DFT results

With HSE06 hybrid DFT, we obtain for YNbS$_4$ (P2/c, no. 13) (remark: without LO-TO splitting) a highest Γ-point phonon frequency of 440 cm⁻¹.
Calculations on zinc blende Si$_{0.5}$Ge$_{0.5}$ (+2.4% equibiaxial strain in (110)) with Tersoff (force field) (remark: without LO-TO splitting) yield a highest Γ-point phonon frequency of 437 cm⁻¹. Measurements on Si0.5Ge0.5 (diamond-type random alloy, Fd-3m) find a highest zone-centre phonon of 490 cm⁻¹ (film, 300 K, Raman scattering).
Calculations on Ta$_3$MoC$_4$ (Pmmm, no. 47) with DFT (PBEsol) (remark: without LO-TO splitting) yield a highest Γ-point phonon frequency of 692 cm⁻¹.
Calculations on LiZrPdAl (F-43m) with PET-OMAD-S (machine-learned potential) (remark: without LO-TO splitting) yield a highest Γ-point phonon frequency of 405 cm⁻¹.
Calculations on CsPSSe$_2$ (Immm, no. 71) (+1.6% uniaxial strain parallel to [100]) with HSE06 hybrid DFT (remark: without LO-TO splitting) yield a highest Γ-point phonon frequency of 530 cm⁻¹.
Calculations on ordered In$_{0.6}$Ga$_{0.4}$As$_{0.2}$Sb$_{0.8}$ (R3m, no. 160) (-2.25% uniaxial strain parallel to [0001]) with PET-OMAD-S (machine-learned potential) (remark: without LO-TO splitting) yield a highest Γ-point phonon frequency of 244 cm⁻¹.
With DFT (PBEsol), we obtain for BaCaPH (P63mc) (remark: without LO-TO splitting) a highest Γ-point phonon frequency of 804 cm⁻¹.
With DFT (PBEsol), we obtain for Ga$_4$Al$_2$PSb$_5$ (P3m1, no. 156) (remark: without LO-TO splitting) a highest Γ-point phonon frequency of 346 cm⁻¹.